orthorhombic ScAmO3 (space group Pnma, no. 62) | DFT (r2SCAN) | calculated band gap 0.36 eV
NaSr4B3N6 (space group Im-3m) | DFT-PBEsol | calculated band gap 1.95 eV
triclinic Tl2SiTe3 (space group P-1, no. 2) | hybrid DFT (HSE06) | calculated band gap 1.18 eV
triclinic Rb2Li2SiO4 (space group P-1, no. 2) | DFT (r2SCAN) | calculated band gap 4.78 eV
ferruccite (NaBF4) (space group Cmcm) | hybrid DFT (HSE06) | calculated band gap 10.54 eV
orthorhombic Ti2P2TeSe (space group Imm2, no. 44), constrained to the Zr2P2TeSe lattice | DFT (r2SCAN) | calculated band gap 0.00 eV
Sc35CuSb18P18 (space group P3m1) | DFT (r2SCAN) | calculated band gap 0.00 eV
tetragonal Rb2LiAuH6 (space group I4/mmm, no. 139) | DFT (LDA) | calculated band gap 2.16 eV
Hg2SnSiP4 (space group C2) | evGW0@r2SCAN | calculated band gap 1.16 eV
ferroelectric lithium tantalate (space group R3c, no. 161) | r2SCAN+SOC | calculated band gap 4.23 eV [experiment: band gap = 4.6 eV]
monoclinic Pt2Au3Zn4 (space group C2/m, no. 12) | DFT (r2SCAN) | calculated band gap 0.00 eV
MoS3 (space group Imma), -2% biaxial strain in the (001) plane | r2SCAN+SOC | calculated band gap 0.00 eV
(10-10) trigonal TiWP2 surface (space group P-3m1, no. 164), slab thickness = 11.0 Å | HSEsol | calculated band gap 0.00 eV
hexagonal Mn5Ge3 (space group P63/mcm) | DFT-PBEsol | calculated band gap 0.00 eV [experiment: band gap = 0 eV (metallic, no gap)]
orthorhombic CaAu2Al (space group Cmcm, no. 63) | DFT (r2SCAN) | calculated band gap 0.00 eV
orthorhombic YU2O6 (space group Imm2, no. 44) | hybrid DFT (HSE06) | calculated band gap 1.73 eV